Computed values

We ran DFT (PBEsol) on Ti2Co (space group I4/mcm) and found that its cell volume per atom is 14.3 Å³ per atom. When Ti2Co (Fd-3m) is measured, the volume is 12.70 Å³/atom (diffraction).
When Ba2YGeTe5 (space group Cmc21) is calculated with r2SCAN+rVV10, the partial DOS of Ba 5d states at EF per eV and Ba atom is 0.014, the partial DOS of Y 4d states at EF per eV and Y atom is 0.040, the partial DOS of Ge 4s states at EF per eV and Ge atom is 0.13, the partial DOS of Ge 4p states at EF per eV and Ge atom is 0.045, the partial DOS of Te 5s states at EF per eV and Te atom is 0.003 and the partial DOS of Te 5p states at EF per eV and Te atom is 0.061.
When YMgIn (space group P-62m) is calculated with DFT (r2SCAN), the rms thermal displacement of Y atoms parallel to c at 298 K is 0.087 Å, the rms vibrational amplitude of yttrium in a direction perpendicular to c at 298 K is 0.094 Å, the rms thermal displacement of Mg atoms parallel to c at 298 K is 0.107 Å, the rms vibrational amplitude of magnesium in a direction perpendicular to c at 298 K is 0.100 Å, the rms thermal displacement of In atoms parallel to c at 298 K is 0.083 Å and the rms vibrational amplitude of indium in a direction perpendicular to c at 298 K is 0.094 Å.
When InGa3Sb2As2 (space group R3m) is calculated with DFT (r2SCAN), the minimum optical phonon frequency ω_min at the Γ point (imaginary modes negative) is 37.40 cm^-1.